monoclinic double perovskite Sr2SmNbO6, at T = 300 K by r²SCAN => phonon frequency at 50% of cumulative κ_lat (grain size 100 nm) 69 cm^-1, phonon frequency at 90% of cumulative κ_lat (grain size 100 nm) 239 cm^-1
orthorhombic LaYIn4 (Imm2, #44) by r²SCAN => principal component of the electric field gradient at the lanthanum site 1.23 ×10²¹ V/m², asymmetry parameter of the electric field gradient at La 0.62, magnitude of the La quadrupole coupling constant 6.12 MHz, highest zero-field quadrupole resonance frequency of the La nuclei 1.26 MHz, principal component of the electric field gradient at the yttrium site -1.63 ×10²¹ V/m², asymmetry parameter of the electric field gradient at Y 0.43
ZrIrSn (F-43m) by r²SCAN => reflectance (λ = 450 nm) 50 %, reflectance (λ = 550 nm) 44 %, reflectance (λ = 633 nm) 35 %, reflectance (λ = 650 nm) 34 %
TiSe2 (P63mc) by optB88-vdW => volume 22.5 Å^3/atom [experiment: TiSe2 (P-3m1): volume 21.60 Å³/atom (diffraction)]
(111) cubic Rb2ReBr6 surface (Fm-3m, #225), 12.1 Å slab by HSE06 (remark: not the ground state) => surface energy γ 0.05 J/m2
triclinic C13H11BF2N2O (P-1, #2) by r2SCAN+rVV10 => electron band mass 22.00 mₑ
MgRu2O6 (P-31m), at 600 K by r²SCAN => cubic anharmonicity of the forces at classical thermal amplitudes as a percentage of the harmonic term 25, 100 × τ_4ph⁻¹/τ_total⁻¹ for heat-carrying modes 9, percent of lattice heat conduction due to interband phonon tunneling 18
orthorhombic K2S3 (Cmc2_1, #36) by r2SCAN+rVV10 => B/G 1.76, speed of longitudinal sound waves 4.15 km s⁻¹, transverse elastic wave velocity v_t 2.36 km s⁻¹, average elastic wave velocity v_m 2.62 km s⁻¹, θ_D 262 K, amorphous limit of the lattice thermal conductivity 0.56 W/(m·K)
Ba4Ge3S9Cl2 (P63) by vdW-DF2 => unit-cell parameter a 10.147 angstrom, unit-cell edge length c 12.362 angstrom [experiment: a = 9.82, c = 12.054 Å (hexagonal)]
rhombohedral MgZnSe2 (R3m, #160) by r²SCAN (remark: signs depend on the cell's orientation) => SHG coefficient d22 -10.7 pm/V, SHG coefficient d33 8.76 pm/V, SHG coefficient d31 -5.73 pm/V
tetragonal Hf3Co2Pd (P4/mmm, #123) by r²SCAN => N_5d(E_F) of Hf in states/(eV·Hf atom) 0.76, N_3d(E_F) of Co in states/(eV·Co atom) 0.24, N_4d(E_F) of Pd in states/(eV·Pd atom) 0.27
Tl2MnSb2S6 (C2/m) by r2SCAN+rVV10 => N_6s(E_F) of Tl in states/(eV·Tl atom) 0.040, N_6p(E_F) of Tl in states/(eV·Tl atom) 0.12, N_3d(E_F) of Mn in states/(eV·Mn atom) 0.49, N_5s(E_F) of Sb in states/(eV·Sb atom) 0.33, N_5p(E_F) of Sb in states/(eV·Sb atom) 0.027, N_3p(E_F) of S in states/(eV·S atom) 0.46
monoclinic Sc4Rh2Pt3 (C2/m, #12) by r²SCAN => perceptual lightness L* 75, CIE a* 2, CIELAB b* 7, C* (CIELAB color) 7
zinc-blende GaP, migration of the Ni interstitial, net charge 0 by HSE06 => E_m (3D) 0.64 eV
hexagonal Zr3CoGa5 (P-62m, #189) by r²SCAN => bulk modulus 132 GPa
cubic MgY3O (Pm-3m, #221) by r²SCAN => arithmetic mean of the Voigt and Reuss shear moduli 53.53 GPa, E_Hill 129.6 GPa, elastic stiffness coefficient c11 133.2 GPa, elastic stiffness coefficient c12 45.11 GPa, elastic stiffness coefficient c44 60.96 GPa, ν_H 0.210